Sm₄YbNi₂B₆ in R3̄m by r2SCAN meta-GGA (remark: 4f moments left out; the magnetic order is undecided) -> net moment 0.01 μB per atom
ordered Mg₀.₅Zn₀.₅O in P4̄m2, (100) biaxial strain, ε = -1.6% by DFT (PBEsol) -> calculated band gap 1.92 eV [measured: Mg0.5Zn0.5O (alloy): band gap 4.5 eV (film)]
TiMoC in P3m1 by PET-OMat-S (machine-learned potential) -> lowest optical phonon at the zone centre (negative if imaginary) 194.0 cm⁻¹
Rb₂Se₃ in Cmc2₁ by r2SCAN meta-GGA -> electronic permittivity by r2SCAN 5.09
Si₃B₂C₃S₂ in P3m1 by r2SCAN+rVV10 -> calculated band gap 1.70 eV
TaHg₂In₃Se₂ in P6̄m2 by r2SCAN+rVV10, for the best-conducting or the mean polarisation (remark: above a zero of ε1 at 4.40 eV that is too damped to count) -> energy of the lowest plasmon for the best-conducting or the mean polarisation 13.51 eV
rock-salt NaCl in Fm-3m by DFT-LDA -> shear modulus (Hill average) 17.76 GPa, Young's modulus (Hill average) 45.01 GPa, elastic constant C11 70.65 GPa, elastic constant C12 13.05 GPa, elastic constant C44 12.71 GPa, Poisson's ratio (Hill average) 0.267 [measured: shear modulus 14.4 GPa (halite), Young's modulus 40 GPa (rock salt), C11 49 GPa (rock-salt, 298 K), C12 13.1 GPa (300 K), C44 12.7 GPa (NaCl structure, 298 K, adiabatic), Poisson's ratio 0.25 (rock salt)]
Sr₂Cu₂O₅ in P4/mmm by r2SCAN meta-GGA -> energy of formation -1.74 eV per atom
AuIn2 in Fm-3m, +2% biaxial strain in the (111) plane by RPBE -> lowest optical phonon at the zone centre (negative if imaginary) 91.80 cm⁻¹
TlYSe₂ in R3̄m by r2SCAN meta-GGA -> electronic permittivity by r2SCAN 7.22
tetragonal PbTiO3 in P4mm, +1.6% biaxial strain in the (001) plane by DFT (PBEsol) -> mean electronic relative permittivity 7.476, long-wavelength refractive index (mean over directions) 2.734 [measured: unstrained PbTiO3 (P4mm): electronic permittivity 7 (300 K), refractive index 2.668 (ceramic, at 633 nm)]
Cs3Au3Sb2 in R-3m by r2SCAN meta-GGA -> density 6.80 g/cm³, cohesive energy 2.76 eV/atom
RbAuSe in Pmma by r2SCAN meta-GGA -> energy of formation -0.85 eV per atom
LuFe4Ge2 in Pnnm by DFT (PBE) -> largest atomic moment 1.94 μB, magnetisation 0.00 T, size of the spin polarisation at Fermi level 0.0 %, lead of parallel spins over the best other order -24 meV per magnetic atom [measured: ordered moment 0.44 μB (for Fe, by neutron diffraction)]
Ru2BeSi in Fm-3m by r2SCAN with the coupling to phonons -> Sommerfeld coefficient γ in r2SCAN 8.59 mJ/(mol K²)
HfTe₂ in P3̄m1, two-dimensional (2D) nanosheet, 2-layer by DFT-LDA -> cleavage energy 0.31 J/m²
PbZnTeO6 in P42nm by r2SCAN+rVV10 -> shear modulus 64 GPa, Young's modulus 171 GPa
SrAgSb in P6₃/mmc by DFT (PBE) -> volume 29.1 Å³ per atom [measured: volume 27.93 Å³/atom (diffraction)]
GeV2O4 in Fd-3m by r2SCAN+U -> energy of formation -2.13 eV per atom
RuRhAgAl in F4̄3m by DFT-LDA -> volume 13.9 Å³ per atom
Cu₄TiS₄ in I4̄2m by r2SCAN+rVV10 -> energy of formation -0.72 eV per atom
ZrSiC₂ in P3m1, (0001) biaxial strain, ε = -4.5% by r2SCAN meta-GGA -> strain normal to the (0001) plane 3.937 %
Cs2ThF6 in C2/m by DFT (PBEsol) -> energy of formation -3.56 eV per atom
MnB₄ in Immm, ISPIN = 1 by DFT (PBEsol) -> volume 7.2 Å³ per atom [measured: MnB4 (C2/m): volume 7.33 Å³/atom (diffraction)]